crystal & space group & case & experimental value & method & remark & volume [Å³/atom] \\
\hline
tetragonal YRu2AsSi & I4mm & - & - & DFT (PBEsol) & - & 16.6 \\
rhombohedral TaBS & R-3m & - & - & r2SCAN+rVV10 & - & 14.0 \\
monoclinic CoAs2 & P2_1/c & +0.5% strain applied along the [010] axis & unstrained CoAs2 (P21/c): volume 15.42 Å³/atom (diffraction) & DFT (PBEsol) & - & 15.1 \\
orthorhombic ZrCoNiZn & F222 & (110) biaxial strain, ε = +1.5% & - & PET-OMat-S (machine-learned potential) & doubtful: it relaxed to a cell whose proportions differ from the given one's by over 8% & 14.1 \\